r2SCAN+rVV10 run on C30H30N2O16Y2 (P-1) finished: volume = 9.7 Å³ per atom
SCAN run on CsGeB3O7 (Pna21) finished: volume = 13.7 Å³ per atom [measured: volume 13.69 Å³/atom (293 K, diffraction)]